Computed values

hexagonal Al3ScC3 (space group P6_3/mmc, no. 194) | r²SCAN shifted to the HSE06 gap | index of refraction at 589 nm for light polarized perpendicular to the c-axis: 3.36 | c-axis refractive index at 589 nm: 3.51
rhombohedral GaPt6Ba2As (space group R-3m, no. 166) | r²SCAN | unscreened Drude plasma frequency ħω_p: 2.43 eV | minimum Drude plasma frequency over polarization directions: 1.32 eV | lowest plasmon energy ħω_pl: 11.43 eV | solar energy absorption of an opaque layer: 48 % | luminous transmittance of a 10 nm thick film: 27 % | spectral width of the hyperbolic regime: 0.00 eV
orthorhombic Sn3Ca6SrN2 (space group Cmmm, no. 65) | r²SCAN | elastic stiffness C44: 38.7 GPa | elastic stiffness C55: 47.4 GPa | elastic stiffness C66: 43.3 GPa
PrAuAl (space group Pnma) | r²SCAN | elastic stiffness C44: 53.6 GPa | elastic stiffness C55: 33.2 GPa | elastic stiffness C66: 31.5 GPa
La7Pt5 (space group C2/m) | r²SCAN (remark: metallic, and in good metals electrons carry most of the heat) | electronic thermal conductivity κe at 300 K estimated using the Wiedemann-Franz law: 6.0 W/(m·K) | ratio of bulk to shear moduli (K/G): 3.92 | longitudinal sound velocity: 2.93 km/s | transverse wave speed cT: 1.28 km/s | average sound velocity: 1.44 km/s | θ_Debye: 138 K | minimum lattice thermal conductivity: 0.32 W/(m·K)
Li3Pt2Si (space group I41/amd) | r²SCAN | ε″ (interband, 0.5 eV): 72 | ε″ (interband, 0.75 eV): 53 | ε″ (interband, 1 eV): 37 | ε″ (interband, 1.25 eV): 30 | ε″ (interband, 1.5 eV): 25 | ε″ (interband, 2 eV): 15
hexagonal CaSe (space group P6_3/mmc, no. 194) | r²SCAN+rVV10 shifted to the HSE06 gap | long-wavelength index of refraction: 2.23 | high-frequency dielectric constant: 4.95 | refractive index at 589 nm: 2.33 | long-wavelength birefringence: 0.034 | 589 nm birefringence: 0.034 | Abbe number (νd): 17; vs lab value: CaSe (B1, Fm-3m): refractive index = 2.274 (at 589 nm); CaSe (rock-salt, Fm-3m): electronic permittivity = 5.1
RbLiPb2S3 (space group Cm) | HSE12s+SOC | atomic volume: 32.3 Å³ per atom
monoclinic ordered Au2Ga0.5Al0.5 (space group P2_1/c, no. 14) | r²SCAN | number of electrons in occupied 3p states per Al atom: 2.4 | occupied Al 3p band centre relative to EF: -4.35 eV
orthorhombic Pa2MnS6 (space group Pnnm, no. 58) | r²SCAN+rVV10 shifted to the HSE06 gap | computed absorption edge offset above Eg: 0.00 eV | direct optical absorption onset E_onset at 10 μm⁻¹: 2.08 eV | linear absorption coefficient (direct transitions, 589 nm): 13 per μm | η_max of an ideal 0.5 μm thick solar cell (direct transitions only): 23.6 %
orthorhombic Ir2W5B14 (space group Pmmn, no. 59) | r²SCAN | net magnetic moment μ: 0.00 μB per atom
trigonal Cu2ScCaGe2 (11-20) surface (space group P-3m1, no. 164), slab thickness = 8.4 Å | vdW-DF3-opt1 | electronic density of states near the Fermi level (within about 0.2 eV): 0.481 states/eV per atom
monoclinic Ag3KSe2 (space group C2/m, no. 12) | r²SCAN | frequency of the strongest IR mode: 104 cm^-1 | IR intensity of the most intense mode: 179 km/mol | ΣI_IR: 652 km/mol | highest polar LO phonon frequency: 171 cm^-1
CsCoScCl6 (space group C2) | r²SCAN+U+rVV10 | hole effective density of states (Nv) at 300 K: 3e+20 cm^-3 | valence-band separation Ev1 − Ev2 within the VBM spin channel: 0.01 eV | separation of the valence-band edges of the two spin channels: 0.07 eV
monoclinic Rb2CuC2O6 (space group C2/m, no. 12) | r²SCAN+U | mean local plus induced spin moment per Cu atom: 1 μ_B
orthorhombic Bi2Sr2O5 (space group Pnma, no. 62) | r²SCAN | ratio of bulk to shear moduli (K/G): 1.76 | longitudinal sound velocity: 3.66 km/s | transverse wave speed cT: 2.08 km/s | average sound velocity: 2.31 km/s | θ_Debye: 258 K | minimum lattice thermal conductivity: 0.61 W/(m·K)
Ni5Sn (space group C2/m) | r²SCAN | net magnetic moment μ: 0.29 μB per atom
tetragonal IrFe (space group I4_1/amd, no. 141) | r²SCAN + spin-orbit coupling | μ_orb of Fe (spins ∥ a): 0.083 μ_B
9R-BaSiO3, ε_[1-100] = -3%, uniaxial | AM05 | computed Eg (direct): 3.926 eV
monoclinic BiAuPtBaSb (010) surface (space group P2_1/m, no. 11), slab thickness = 9.6 Å | PBEsol | electron work function: 3.73 eV
C16H12FeN8 (space group C2/c) | r²SCAN+rVV10 | principal EFG component Vzz at the Fe site: -2.18 ×10²¹ V/m² | Fe quadrupolar asymmetry parameter ηQ: 0.31
Ni2IrZn (space group Pmm2) | r²SCAN | mean Bader atomic volume of nickel: 10.7 Å^3 | mean Bader atomic volume of iridium: 16.3 Å^3 | mean Bader atomic volume of zinc: 10.7 Å^3
InNb2O6 (space group C2/m), (10-1) surface, ending in O over O and NbO | r²SCAN | perpendicular relaxation of the outermost oxygen atoms away from the slab's central plane: -0.18 Å
triclinic Bi2CaB4O10 (space group P-1, no. 2) | r²SCAN | electron Fröhlich coupling constant: 5.95 | mean polar LO phonon energy: 52 meV
orthorhombic Au2LaBa (space group Pmn2_1, no. 31) | r²SCAN | unscreened Drude plasma frequency ħω_p: 2.84 eV | minimum Drude plasma frequency over polarization directions: 2.54 eV | lowest plasmon energy ħω_pl: 10.27 eV | LSPR quality factor −ε′/ε″ (λ = 633 nm): 0.55 | solar energy absorption of an opaque layer: 43 % | luminous transmittance of a 10 nm thick film: 47 %
amorphous 53.8In2O3–46.2SiO2 (mol%) | r²SCAN+rVV10 (remark: a learned potential made the glass; this method failed its lab check; its conductivities tend to be low) | harmonic (Allen-Feldman) thermal conductivity at 100 K: 0.384 W/(m·K) | harmonic (Allen-Feldman) thermal conductivity at 150 K: 0.489 W/(m·K) | harmonic (Allen-Feldman) thermal conductivity at 200 K: 0.558 W/(m·K) | harmonic (Allen-Feldman) thermal conductivity at 250 K: 0.605 W/(m·K) | harmonic (Allen-Feldman) thermal conductivity at 400 K: 0.681 W/(m·K) | harmonic (Allen-Feldman) thermal conductivity at 500 K: 0.705 W/(m·K)
tetragonal CdAuCs2I (space group P4/nmm, no. 129) | r²SCAN | frequency of the lowest Γ-point optical mode (negative values denote imaginary frequencies): 10.06 cm^-1
orthorhombic Co3TiSc2 (space group Cmmm, no. 65) | r²SCAN | logarithmic derivative of the magnetic moment with respect to volume: 1.98 | B: 118 GPa
M-YTaO4 (space group C2/c) | HSE06 | lattice parameter a: 6.966 Å | b-axis length: 10.96 Å | c-axis length: 5.048 Å | crystallographic density Dx: 7.564 g/cc | mean nearest-neighbour (NN) spacing: 1.957 Å | interaxial angle β in the conventional cell: 130.5 deg; vs lab value: b = 10.922 Å (powder X-ray diffraction, on the paper's own axes); YTaO4 (phase not stated): density = 7.5 g/cm³ (Nb-activated phosphor)
rhombohedral SrTeO3 (space group R-3, no. 148) | r²SCAN+rVV10 shifted to the HSE06 gap | long-wavelength index of refraction: 1.84 | high-frequency dielectric constant: 3.39 | refractive index at 589 nm: 1.88 | long-wavelength birefringence: 0.142 | 589 nm birefringence: 0.153 | Abbe number (νd): 32
tetragonal AgCsO (space group I4/mmm, no. 139) | r²SCAN+rVV10 | effective mass of holes in the a–b plane: 11 m₀ | m*h,∥c: 1.1 m₀
orthorhombic YCa14Sr (space group Amm2, no. 38) | r²SCAN | formation enthalpy: 0.03 eV per atom